DFT results

- ZrTiC [Pmmn]: PBEsol+DMFT linear specific heat coefficient γ 6.351 mJ/(mol K²)
- V2Ni3 [Cmcm, no. 63]: PBEsol+DMFT linear specific heat coefficient γ 29.565 mJ/(mol K²)
- CaAl4 [I4/mmm, no. 139]: r²SCAN E_hull 1 meV atom⁻¹, cohesive energy 3.51 eV/atom, density of states at the Fermi energy 0.28 per eV per atom, band-structure Sommerfeld coefficient γ_band 3.30 mJ/(mol K²), ρ 2.34 g cm⁻³ [experiment: CaAl4 (phase not stated): density = 2.33 g/cm³ (X-ray density)]
- Ti4ZnAlN2 [P-6m2]: PBEsol+DMFT linear specific heat coefficient γ 8.856 mJ/(mol K²)
- Sr5Zn2Al [I4/mcm, no. 140]: r²SCAN E_hull 12 meV atom⁻¹, cohesive energy 2.09 eV/atom, density of states at the Fermi energy 0.59 per eV per atom, band-structure Sommerfeld coefficient γ_band 11.12 mJ/(mol K²), ρ 3.40 g cm⁻³
- BaAgAu2Ga [I-4m2, no. 119]: r²SCAN E_hull 68 meV atom⁻¹, cohesive energy 3.41 eV/atom, density of states at the Fermi energy 0.38 per eV per atom, band-structure Sommerfeld coefficient γ_band 4.45 mJ/(mol K²), ρ 9.87 g cm⁻³, formation enthalpy with spin-orbit coupling -0.497 eV/atom
- Pt4Au, (101) film, about 10 Å thick ({531} on the underlying cubic axes), with Ni for the outermost Pt: PBEsol+DMFT linear specific heat coefficient γ 20.690 mJ/(mol K²)
- Y3CoTe [P21/m]: r2SCAN+rVV10 E_hull 30 meV atom⁻¹, cohesive energy 4.78 eV/atom, density of states at the Fermi energy 0.53 per eV per atom, band-structure Sommerfeld coefficient γ_band 6.20 mJ/(mol K²), ρ 5.79 g cm⁻³, formation enthalpy with spin-orbit coupling -0.676 eV/atom
- CoTe2 [Pa-3]: r²SCAN E_hull 22 meV atom⁻¹, cohesive energy 3.23 eV/atom, density of states at the Fermi energy 0.27 per eV per atom, band-structure Sommerfeld coefficient γ_band 1.89 mJ/(mol K²), ρ 8.05 g cm⁻³, formation enthalpy with spin-orbit coupling -0.137 eV/atom [experiment: CoTe2 (Pnnm): Sommerfeld coefficient = 12.45 mJ/(mol K²) (below 7 K, from the heat capacity, on a single crystal), formation enthalpy = -19.5 kcal/mol (measured at 603-723 K, corrected to 298 K with estimated heat capacity change, emf cell); CoTe2 (marcasite, Pnnm): cohesive energy = 3.1 eV per atom (atomization enthalpy at 298 K, emf cell), density = 8 g/cm³ (from X-ray cell)]
- ZnGa2TeSe3 [P1, no. 1]: r2SCAN+rVV10 entropy of lattice vibrations at 50 K 35.7 J/(mol K), entropy of lattice vibrations at 100 K 97.3 J/(mol K), entropy of lattice vibrations at 200 K 193.9 J/(mol K), entropy of lattice vibrations at 298 K 258.3 J/(mol K), entropy of lattice vibrations at 600 K 376.6 J/(mol K), entropy of lattice vibrations at 1000 K 465.5 J/(mol K)
- BiMn2O2(PO4) [Pnma, no. 62]: r2SCAN+U heat capacity C_v at 50 K 41 J/(mol K), heat capacity C_v at 100 K 89 J/(mol K), heat capacity C_v at 200 K 151 J/(mol K), heat capacity C_v at 298 K 185 J/(mol K), heat capacity C_v at 600 K 226 J/(mol K), heat capacity C_v at 1000 K 240 J/(mol K)
- CaCo4As2 [P42/mnm, no. 136], (001) slab, d_slab = 9.0 Å: PBEsol+DMFT linear specific heat coefficient γ 80.64 mJ/(mol K²)
- CrF4 [C2/c, no. 15]: r2SCAN+U+rVV10 entropy of lattice vibrations at 50 K 7.0 J/(mol K), entropy of lattice vibrations at 100 K 27.0 J/(mol K), entropy of lattice vibrations at 200 K 69.0 J/(mol K), entropy of lattice vibrations at 298 K 104.5 J/(mol K), entropy of lattice vibrations at 600 K 179.5 J/(mol K), entropy of lattice vibrations at 1000 K 240.5 J/(mol K)
- TiPt5P [P4/mmm, no. 123]: PBEsol+DMFT linear specific heat coefficient γ 11.067 mJ/(mol K²)
- TaRuAl [Cmcm, no. 63]: PBEsol+DMFT linear specific heat coefficient γ 2.787 mJ/(mol K²)
- Cr8Mn [I4/mmm, no. 139]: r²SCAN E_hull 18 meV atom⁻¹, cohesive energy 3.44 eV/atom, density of states at the Fermi energy 0.37 per eV per atom, band-structure Sommerfeld coefficient γ_band 7.92 mJ/(mol K²), ρ 6.62 g cm⁻³
- a-(La2O3)0.418(SiO2)0.426(ZrO2)0.156: r2SCAN+rVV10 (remark: a learned potential made the glass) S_vib(300 K) 2.61 k_B per atom, zero-point energy (ZPE) 69.1 meV atom⁻¹
- orthorhombic Ti3Sn: PBEsol+DMFT at 600 K with a fixed double counting spectral weight on magnetic ions normalised to the total at the poorer edge of the DMFT energy gap, assigned 0 if there is no gap or a broad band sets it 0.00 %, electronic heat capacity coefficient by DMFT 10.96 mJ/(mol K²)
- ScAl2CON [P63mc, no. 186]: r2SCAN, harmonic, at constant volume lattice specific heat at 298 K in the harmonic approximation (r2SCAN) 100.2 J/(mol K)
- TlCuO [C2/c, no. 15]: r2SCAN+U, harmonic high-to-low edge ratio of the lowest vibrational band gap in r2SCAN with a Hubbard U correction (1 if no gap exists) 1.24, E_ZPE (r²SCAN+U) 36.9 meV atom⁻¹, r2SCAN+U vibrational entropy S_vib at 298 K 123.9 J/(mol K)
- a-(SnO2)0.794(ZnO)0.148(In2O3)0.058: r2SCAN+rVV10 (remark: a learned potential made the glass) S_vib(300 K) 2.43 k_B per atom, zero-point energy (ZPE) 67.0 meV atom⁻¹
- ScC [P-62m]: r2SCAN with the coupling to phonons γ (r2SCAN) 1.54 mJ/(mol K²) [experiment: ScC (Fm-3m): Sommerfeld coefficient = 6 mJ/(mol K²) (low-temperature specific heat)]
- VTe [P4/nmm, no. 129]: r2SCAN+DMFT at 600 K with a fixed double counting spectral weight on magnetic ions normalised to the total at the poorer edge of the DMFT energy gap, assigned 0 if there is no gap or a broad band sets it 0.00 %, electronic heat capacity coefficient by DMFT 10.4 mJ/(mol K²)
- Fe6Si2B [P-62m]: r²SCAN E_hull 0.0 meV atom⁻¹, cohesive energy 5.10 eV/atom, density of states at the Fermi energy 0.36 per eV per atom, band-structure Sommerfeld coefficient γ_band 7.74 mJ/(mol K²), ρ 6.94 g cm⁻³